Computed values

* Ta3MoO6 (R3): PET-OMat-S (machine-learned potential) lowest optical phonon at the zone centre (negative if imaginary) 122.7 cm⁻¹
* Cs2Li2OIBr (I4mm, #107): r2SCAN+D3(BJ)-ATM lowest optical phonon at the zone centre (negative if imaginary) -296.4 cm⁻¹, mean electronic relative permittivity 3.386, long-wavelength refractive index (mean over directions) 1.840, birefringence (extraordinary less ordinary index) 0.090
* Ni3Si (Pm-3m), +1% uniaxial strain along [110]: HSE03 lowest optical phonon at the zone centre (negative if imaginary) 199.1 cm⁻¹
* ScNi2Cd (Fm-3m, #225): LDA lowest optical phonon at the zone centre (negative if imaginary) 164.3 cm⁻¹
* La2CdCu (P4/mmm): HSE06 lowest optical phonon at the zone centre (negative if imaginary) 72.33 cm⁻¹
* EuAs2O4I (P4/mmm, #123): MACE-MPA-0 (machine-learned potential) lowest optical phonon at the zone centre (negative if imaginary) -237.9 cm⁻¹
* TaW3Ni2 (Fmm2, #42): EAM (force field) lowest optical phonon at the zone centre (negative if imaginary) 116.1 cm⁻¹
* LiTiRhPb (F-43m, #216): LDA lowest optical phonon at the zone centre (negative if imaginary) 170.4 cm⁻¹
* La6Cu3Ni (Amm2, #38), +1% axial strain in the [010] direction: GGA-PBEsol lowest optical phonon at the zone centre (negative if imaginary) -36.41 cm⁻¹
* Mo2Ge (P-31m, #162): PET-OMAD-S (machine-learned potential) lowest optical phonon at the zone centre (negative if imaginary) 25.68 cm⁻¹
* Zr5Ir (Cmmm, #65), using the Nb5Ir cell parameters: HSE06 lowest optical phonon at the zone centre (negative if imaginary) 124.1 cm⁻¹
* RbVBr6 (C2/m): HSE06 lowest optical phonon at the zone centre (negative if imaginary) 18.66 cm⁻¹
* NaLaHfO4 (P4/nmm), on the lattice of NaLaTiO4: GGA-PBEsol lowest optical phonon at the zone centre (negative if imaginary) -42.38 cm⁻¹, mean electronic relative permittivity 4.138, long-wavelength refractive index (mean over directions) 2.034, birefringence (extraordinary less ordinary index) -0.046
* Ca5NbO6 (C2/m): GGA-PBEsol lowest optical phonon at the zone centre (negative if imaginary) 179.1 cm⁻¹
* In4AlN2Sb3 (R3m): GGA-PBEsol lowest optical phonon at the zone centre (negative if imaginary) 20.83 cm⁻¹
* Mg4Rh3Cu (R-3m, #166): GGA-PBEsol lowest optical phonon at the zone centre (negative if imaginary) 99.70 cm⁻¹, resistivity from phonons at 300 K (in the basal plane) 7.377 μΩ cm, resistivity from phonons at 300 K (along c) 7.662 μΩ cm, electron-phonon coupling constant λ 0.159, electrons' mean free path at 300 K 20.61 nm
* Cd3AsClI2 (Pm, #6), using the Cd3SbClI2 cell parameters: MACE-MPA-0 (machine-learned potential) lowest optical phonon at the zone centre (negative if imaginary) -30.05 cm⁻¹
* KYSTe (R3m, #160): PET-MAD-S 1.6 (machine-learned potential) lowest optical phonon at the zone centre (negative if imaginary) 100.6 cm⁻¹
* BC8 Si, +1.5% (110) biaxial strain: PET-OMat-S (machine-learned potential) (remark: metallic, and in good metals electrons carry most of the heat; the lattice part leaves out scattering by electrons, so may be too high) lowest optical phonon at the zone centre (negative if imaginary) 157.4 cm⁻¹, mean lattice thermal conductivity at 300 K 26.94 W/(m K), mean lattice thermal conductivity at 300 K with a single isotope of each element 27.65 W/(m K) [measured: unstrained Si (Ia-3): thermal conductivity = 20 W/(m K) (polycrystal, 300 K, measured total)]
* W5Pb (Cmmm, #65): r²SCAN lowest optical phonon at the zone centre (negative if imaginary) 27.10 cm⁻¹
* InGa3P2Sb2 (P3m1, #156): GGA-PBEsol lowest optical phonon at the zone centre (negative if imaginary) 36.21 cm⁻¹
* Pt4CuAl3 (P2/m, #10): EAM (force field) (remark: doubtful: it relaxed to a cell whose proportions differ from the given one's by over 8%) lowest optical phonon at the zone centre (negative if imaginary) 52.42 cm⁻¹
* ZrMoZn4 (F-43m, #216), +0.5% (111) biaxial strain: r²SCAN lowest optical phonon at the zone centre (negative if imaginary) 102.0 cm⁻¹
* GaSb (P42/mnm): MACE-MPA-0+D3(BJ) (machine-learned potential) lowest optical phonon at the zone centre (negative if imaginary) 22.50 cm⁻¹